Simulation summary

Crystal & Symmetry & Case & Theory & Remark & Result & lab value \\
\hline
Rh-Ir compound Rh$_{4}$Ir$_{5}$ & I4/mmm, no. 139 & - & r2SCAN meta-GGA & - & plasma frequency ω$_{p}$ 7.60 eV; root mean square (RMS) electron velocity on the Fermi surface 5.52 ×10⁵ m/s; ρλ 5.09 ×10⁻¹⁶ Ω m²; lowest free-carrier plasma energy 7.42 eV; maximum plasma energy ħω_p 7.68 eV; product of resistivity and electron mean free path along the most favourable axis 5.06 ×10⁻¹⁶ Ω m² & - \\
LaCoNi4 & Cmmm & - & r2SCAN meta-GGA & - & crystallographic density D$_{x}$ 8.42 g/cm³; decomposition energy (negative if stable) 35 meV per atom; crystal binding energy relative to isolated atoms 4.72 eV/atom; DOS at the Fermi level 0.75 per eV per atom & - \\
cesium calcium zinc fluoride Cs$_{3}$CaZn$_{2}$F$_{9}$ & P-3m1, no. 164 & - & r2SCAN meta-GGA & - & hole effective mass in the ab plane 4.0 m₀; hole effective mass along [001] 5.1 m₀ & - \\
scandium thallium boride Sc$_{3}$TlB & Pm-3m, no. 221 & - & r2SCAN meta-GGA & - & electron–phonon coupling constant λ 0.60; proportion of the total e-ph coupling strength λ carried by the three lowest-lying branches 16 %; critical temperature for superconductivity 3.0 K; T$_{c}$ (anisotropic) 3.1 K; critical temperature T$_{c}$ estimated with McMillan's equation 3.6 K; superconducting transition temperature from the Allen–Dynes formula 3.7 K & - \\
Zr3Ru4Ga & R-3m & - & r2SCAN meta-GGA & - & mean atomic volume 16.3 Å³ per atom & - \\
C$_{5}$H$_{10}$N$_{7}$NaO$_{2}$ & P-1, no. 2 & (010)-oriented surface, top layer H, then O & r2SCAN+rVV10 & - & E$_{surf}$ 0.33 J/m² & - \\
Cu (001) on a Sc$_{2}$O$_{3}$ (110) substrate & - & - & r2SCAN+rVV10 with HSE06 band edges & - & n-SBH 2.20 eV & - \\
beta-Ga$_{2}$O$_{3}$ & C2/m, no. 12 & F$_{\mathrm{O}}$-Fe$_{\mathrm{Ga}}$ associate & HSE06 hybrid DFT & - & net spin moment at charge +2 4 Bohr magnetons; net spin moment at charge +1 5 Bohr magnetons; net spin moment at charge 0 4 Bohr magnetons & - \\
MAX-phase Ti$_{2}$GeC & - & spin-orbit: if heavy & linear response in r2SCAN & - & λ 0.36 & - \\
barium fluoride BaF & R-3m, no. 166 & - & r2SCAN meta-GGA & - & lightness (L*) 82; CIE 1976 a* coordinate -12; CIE b* 16; C*$_{ab}$ 20 & - \\
strontium thorium selenide Sr$_{3}$ThSe$_{7}$ & Imm2, no. 44 & - & derived from AMSET without the carriers' screening of phonons (r2SCAN's bands fitted to HSE06's, with spin-orbit coupling), and from the phonons' Boltzmann equation (r2SCAN+rVV10) & - & maximum p-type thermoelectric figure of merit at 600 K (κ$_{L}$ scaled from 300 K) 0.198 & - \\
CaMg3H4P4 & P2 & - & r2SCAN meta-GGA & doubtful: it relaxed to a cell whose proportions differ from the given one's by over 8% & mean atomic volume 18.1 Å³ per atom & - \\
Cd$_{4}$Zn$_{3}$S$_{5}$Te$_{2}$ & R3m, no. 160 & - & Stillinger-Weber (force field) & - & frequency of the lowest Γ-point optical mode (negative values denote imaginary frequencies) 29.73 cm-1 & - \\
chalcopyrite CuAlSe$_{2}$ & - & - & BEEF-vdW & - & mean atomic volume 22.7 Å³ per atom & volume 21.54 Å³/atom (diffraction) \\
lithium scandium bromide Li$_{2}$ScBr$_{5}$ & Cm, no. 8 & - & r2SCAN+rVV10 & - & VB1–VB2 splitting 0.25 eV & - \\
U3ZnK4N8 & R-3m & - & HSE06 hybrid DFT & - & theoretical VBM–CBM gap 2.35 eV & - \\
CrAsTe & Pca2$_{1}$, no. 29 & - & r2SCAN meta-GGA & - & electron effective mass for density of states calculations 1.4 m₀; effective DOS N$_{c}$ (T = 300 K) 4.2e+19 per cm³; energy separation to the next conduction band of the same spin 0.00 eV; spin splitting between the conduction band edges 0.54 eV; m$_{h}$* 0.36 m₀; hole density-of-states effective mass 0.71 m₀ & - \\
GeCl$_{4}$ & P2$_{1}$/c, no. 14 & - & r2SCAN+rVV10 & - & crystallographic density D$_{x}$ 2.53 g/cm³; decomposition energy (negative if stable) -337 meV per atom; crystal binding energy relative to isolated atoms 3.02 eV/atom & - \\
V3AlC2 & P63/mmc & (10-11) surface, ending in Al (out of VAlC) over V, VC (out of VAlC), V, C, AlC (out of VAlC) and V and, on the other side, ending in V (out of VAlC) over C, Al (out of VAlC), V, V, VC (out of VAlC) and C & r2SCAN meta-GGA & - & γ$_{avg}$ 2.39 J/m²; average tensile surface stress (τ$_{11}$ + τ$_{22}$)/2 2.5 N/m & - \\
polar orthorhombic ZrO$_{2}$ (110) on a cubic Fe (110) substrate & - & - & r2SCAN+rVV10 & an idealized interface; this method failed its lab check & inverse interfacial capacitance density in the optical limit -1.0 m²/F; ΔEOT in the optical (ion-clamped) limit -0.4 Å & - \\
barium actinium protactinium nitride Ba$_{2}$AcPaN$_{4}$ & P2/m, no. 10 & - & r2SCAN meta-GGA & - & density of states at the Fermi energy 0.056 per eV per atom & - \\
Zn4P6N12S & I-43m & Al on Zn's site, in equilibrium with the phases into which the crystal would decompose & r2SCAN with HSE06 band edges & - & formation energy (E$_{F}$ = E$_{g}$/2) 0.14 eV & - \\
Fe-Co compound Fe$_{6}$Co & C2/m, no. 12 & - & r2SCAN + SOC & - & Co orbital moment for magnetization along the b axis 0.062 Bohr magnetons & - \\
D019 TiCo$_{3}$ & - & (20-21)-oriented surface & r2SCAN meta-GGA & - & workfunction 4.50 eV & - \\